| crystal | space group | system | theory | remark | volume [Å³/atom] | experimental value |
|---|---|---|---|---|---|---|
| Ca5Al9 | #166 | - | r2SCAN | - | 23 | - |
| B11 TiAu | #129 | under uniaxial strain of +1.6% in the [001] direction | CHGNet 0.3.0 (machine-learned potential) | doubtful: it relaxed to a cell whose proportions differ from the given one's by over 8% | 17 | unstrained TiAu (Pm-3m): volume 17.23 Å³/atom (diffraction) |
| RhPt2Ge4 | #166 | - | r2SCAN | - | 17 | - |
| IrCu8 | #139 | under uniaxial strain of -0.75% in the [110] direction | PBEsol | - | 12 | - |
| Ge2Sn4Se5Te | #156 | -0.5% biaxial strain parallel to (11-20) | SevenNet-l3i5 (machine-learned potential) | - | 27 | - |
| ScTe | P4/nmm | - | LDA | - | 23 | ScTe (P63/mmc): volume 24.71 Å³/atom (293 K, diffraction) |
| Li3In | I4/mmm | - | r2SCAN | doubtful | 18 | - |
| Mg2Si2PSb3 | C2 | - | HSE06 | - | 27 | - |